VWN2 (P-62m) / PET-OMAD-S (machine-learned potential) / mean linear thermal expansion coefficient at 300 K: 5.227 10⁻⁶/K / mean Grüneisen parameter at 300 K: 1.639 / heat capacity at constant pressure at 300 K: 74.12 J/(mol K) / entropy at 298.15 K: 62.40 J/(mol K)
magnesium metagermanate ilmenite (MgGeO3) / GGA-PBEsol / mean linear thermal expansion coefficient at 300 K: 7.488 10⁻⁶/K / thermal expansion coefficient across the c axis at 300 K: 6.678 10⁻⁶/K / thermal expansion coefficient along the c axis at 300 K: 9.106 10⁻⁶/K / mean Grüneisen parameter at 300 K: 1.299 / heat capacity at constant pressure at 300 K: 90.30 J/(mol K) / entropy at 298.15 K: 71.20 J/(mol K); vs experimental value: linear thermal expansion coefficient = 7.77 10⁻⁶/K (333 K, X-ray powder diffraction), linear thermal expansion coefficient = 6.84 10⁻⁶/K (in the basal plane, 315 K, X-ray powder diffraction); MgGeO3 (phase not stated): standard entropy = 70.5 J/(mol K) (298 K)
ordered Al₀.₅In₀.₅NbO₄ (Cm) / r2SCAN meta-GGA / mean linear thermal expansion coefficient at 300 K: 2.780 10⁻⁶/K / mean Grüneisen parameter at 300 K: 0.629 / heat capacity at constant pressure at 300 K: 110.82 J/(mol K) / entropy at 298.15 K: 108.24 J/(mol K)
Hf3ZrH8 (I4/mmm) / PET-OMAD-S (machine-learned potential) / mean linear thermal expansion coefficient at 300 K: 6.721 10⁻⁶/K / mean Grüneisen parameter at 300 K: 1.600 / heat capacity at constant pressure at 300 K: 120.7 J/(mol K) / entropy at 298.15 K: 160.7 J/(mol K)
half-Heusler ScPtSb (F-43m) / r2SCAN meta-GGA / mean linear thermal expansion coefficient at 300 K: 8.653 10⁻⁶/K / mean Grüneisen parameter at 300 K: 1.766 / heat capacity at constant pressure at 300 K: 71.73 J/(mol K) / entropy at 298.15 K: 103.62 J/(mol K)
Pd2Al3Sn (Pn-3m) / PET-OMAD-S (machine-learned potential) / mean linear thermal expansion coefficient at 300 K: 8.138 10⁻⁶/K / mean Grüneisen parameter at 300 K: 1.207 / heat capacity at constant pressure at 300 K: 140.46 J/(mol K) / entropy at 298.15 K: 185.70 J/(mol K)
CsCl-type CaPd / PET-OMAD-S (machine-learned potential) / mean linear thermal expansion coefficient at 300 K: 18.72 10⁻⁶/K / mean Grüneisen parameter at 300 K: 1.746 / heat capacity at constant pressure at 300 K: 49.58 J/(mol K) / entropy at 298.15 K: 84.70 J/(mol K)
bcc vanadium metal (V) / GGA-PBEsol / mean linear thermal expansion coefficient at 300 K: 8.059 10⁻⁶/K / mean Grüneisen parameter at 300 K: 1.534 / heat capacity at constant pressure at 300 K: 24.59 J/(mol K) / entropy at 298.15 K: 30.03 J/(mol K); vs experimental value: linear thermal expansion coefficient = 8 10⁻⁶/K (at STP), Grüneisen parameter = 1.36 (bcc), heat capacity = 25.6 J/(mol K) (bcc, 293 K), standard entropy = 7.05 cal/(mol K) (bcc, 298 K)
lonsdaleite (C) (P63/mmc) / PET-OMAD-S (machine-learned potential) / mean linear thermal expansion coefficient at 300 K: 1.018 10⁻⁶/K / mean Grüneisen parameter at 300 K: 0.667 / heat capacity at constant pressure at 300 K: 6.665 J/(mol K) / entropy at 298.15 K: 2.572 J/(mol K); vs experimental value: C (Fd-3m): linear thermal expansion coefficient = 1 10⁻⁶/K (293 K, selected literature value); C (diamond, Fd-3m): Grüneisen parameter = 1.1 (298 K, from expansion), heat capacity = 6.23 J/(mol K); C (graphite, P63/mmc): standard entropy = 5.7 J/(mol K) (298.15 K, evaluated table of thermochemical data)
Sn₃PtO₈ (Immm) / r2SCAN meta-GGA / mean linear thermal expansion coefficient at 300 K: 2.978 10⁻⁶/K / mean Grüneisen parameter at 300 K: 0.758 / heat capacity at constant pressure at 300 K: 218.3 J/(mol K) / entropy at 298.15 K: 208.0 J/(mol K)
rhombohedral cadmium metastannate (CdSnO3) / PET-OMAD-S (machine-learned potential) / mean linear thermal expansion coefficient at 300 K: 9.032 10⁻⁶/K / mean Grüneisen parameter at 300 K: 1.407 / heat capacity at constant pressure at 300 K: 101.70 J/(mol K) / entropy at 298.15 K: 112.80 J/(mol K)
B1 rubidium chloride (RbCl) / GGA-PBEsol / mean linear thermal expansion coefficient at 300 K: 37.95 10⁻⁶/K / mean Grüneisen parameter at 300 K: 1.620 / heat capacity at constant pressure at 300 K: 51.72 J/(mol K) / entropy at 298.15 K: 95.30 J/(mol K); vs experimental value: linear thermal expansion coefficient = 35.5 10⁻⁶/K (rocksalt, 293 K), Grüneisen parameter = 0 (NaCl structure, thermodynamic, low temperature), heat capacity = 52.4 J/(mol K) (298.15 K, evaluated compilation), standard entropy = 95.9 J/(mol K) (298.15 K, evaluated compilation)
YScPt₂Sb₂ (P-4m2) / GGA-PBEsol / mean linear thermal expansion coefficient at 300 K: 9.108 10⁻⁶/K / mean Grüneisen parameter at 300 K: 1.792 / heat capacity at constant pressure at 300 K: 145.02 J/(mol K) / entropy at 298.15 K: 219.06 J/(mol K)
Ti₂NiPtGe₂ (P-4m2) / GGA-PBEsol / mean linear thermal expansion coefficient at 300 K: 7.539 10⁻⁶/K / mean Grüneisen parameter at 300 K: 1.547 / heat capacity at constant pressure at 300 K: 138.54 J/(mol K) / entropy at 298.15 K: 168.72 J/(mol K)
aluminium (Al) / PET-OMAD-S (machine-learned potential) / mean linear thermal expansion coefficient at 300 K: 17.53 10⁻⁶/K / mean Grüneisen parameter at 300 K: 1.836 / heat capacity at constant pressure at 300 K: 23.42 J/(mol K) / entropy at 298.15 K: 26.50 J/(mol K); vs experimental value: linear thermal expansion coefficient = 23 10⁻⁶/K (344 K), Grüneisen parameter = 2.17 (293 K, from expansion), heat capacity = 24.2 J/(mol K) (fcc, 273 to 373 K), standard entropy = 28.33 J/(mol K) (298.15 K)
hexagonal tungsten mononitride (WN) (P-6m2) / GGA-PBEsol / mean linear thermal expansion coefficient at 300 K: 7.893 10⁻⁶/K / mean Grüneisen parameter at 300 K: 2.800 / heat capacity at constant pressure at 300 K: 42.66 J/(mol K) / entropy at 298.15 K: 48.00 J/(mol K)